1. ZnGa2TeO6 (C2/c, #15): r²SCAN effective mass of electrons at an angle of 4° to the crystallographic c axis 0.54 mₑ, conduction-band effective mass along b 0.58 mₑ, me* at 4° from the (100) plane normal 4.3 mₑ
2. Mg3TiNi4 (P4/mmm, #123), Fe substitutional on Ni (Fe_Ni) (9-fold site), 1 out of 16: r²SCAN lattice parameter a 2.956 Å, lattice constant c 12.53 Å, ⟨d⟩ from the doped site to its 9 NNs 2.609 Å, change in average atomic volume -0.624 %
3. TaPd2P2 (P-3m1, #164), fixed ZrPd2P2 cell: GGA-PBEsol DOS near EF (about ±0.2 eV) 0.523 states/eV per atom, direction-averaged Drude plasma frequency 4.805 eV, basal-plane Drude plasma energy ħω_p 4.617 eV, ωp ∥ c 5.159 eV, direction-averaged resistivity scaling figure of merit (ρ0λ) 11.93 10⁻¹⁶ Ω m², product of resistivity and electron mean free path in the ab plane 12.60 10⁻¹⁶ Ω m²
4. B3AlSb3As (Amm2, #38), pressure: 1.5 GPa: AM05 computed energy gap 0.53 eV
5. CaScGa2 (P4/mmm): r²SCAN minimum Sc–Ga interatomic distance 2.90 Å, minimum Ca–Ga interatomic distance 3.16 Å
6. Li2TeO3 (P321, #150): r2SCAN+D3(BJ) lowest optical-branch frequency at the BZ center (negative for an imaginary mode) -244.5 cm^-1, mean high-frequency relative permittivity 3.456, direction-averaged n(0) 1.859, birefringence (ne − no) -0.133
7. CeEuAgTe2Se (Cmcm, #63): r2SCAN+rVV10 atomic volume 29.1 A^3/atom
8. MgPd5Ga (P4/mmm, #123): r²SCAN incompressibility 142 GPa
9. Ba2V(BO3)2 (C2/m, #12), at 600 kelvin: r2SCAN+U lattice thermal conductivity 1.5 W/m·K, lattice contribution to thermal conductivity in the isotopically pure limit 1.5 W/m·K, lattice contribution to the thermal conductivity with 100 nm grains 1.4 W/m·K, phononic thermal diffusivity 0.53 mm²/s, constant-volume heat capacity 2.84 MJ/(m³ K), Cv-weighted anharmonic phonon linewidth as % of frequency 5.9
10. Cs2Ni3S4 (P63/mmc, #194): r2SCAN+rVV10 minimum Ni–S interatomic distance 2.20 Å, minimum Cs–S interatomic distance 3.50 Å
11. SrRhIrSn2 (P4/nmm, #129): r²SCAN computed Eg^SOC 0.00 eV
12. C11H9ClN2O2 (P-1): r2SCAN+rVV10 ΔEf -0.18 eV/atom
13. PdGeTe (F-43m): HSE computed energy gap 0.00 eV
14. HfNbO4 (I41md, #109): GW (G₀W₀@HSE06) computed min. direct gap 2.11 eV, computed Eg^SOC 2.07 eV, QP weight at the VBM 0.79, QP renormalization factor Z_CBM 0.80
15. Y2Al3Si2 (C2/m, #12): r²SCAN atomic volume 19.0 A^3/atom [experiment: volume 19.11 Å³/atom (293 K, diffraction)]
16. Ir5Sn6Bi (I4mm, #107): r²SCAN reflectivity (450 nm) 49 %, reflectivity (550 nm) 49 %, reflectivity (633 nm) 51 %, reflectivity (650 nm) 50 %